Calculations on Li$_4$SrAl$_2$N$_4$ [P2$_1$/c, #14] with an estimate of Ce³⁺'s light (PBEsol ΔSCF and a learned potential's force constants) yield a predicted Stokes shift ΔS of the Ce³⁺ activator of 0.20 eV and an estimated FWHM of each of the two Ce³⁺ emission bands at 300 K of 191 meV. Calculations on LiBaAl$_3$N$_4$ [I4$_1$/a, #88] with an estimate of Ce³⁺'s light (r²SCAN+U ΔSCF and a learned potential's force constants) yield a predicted Stokes shift ΔS of the Ce³⁺ activator of 0.11 eV and an estimated FWHM of each of the two Ce³⁺ emission bands at 300 K of 139 meV.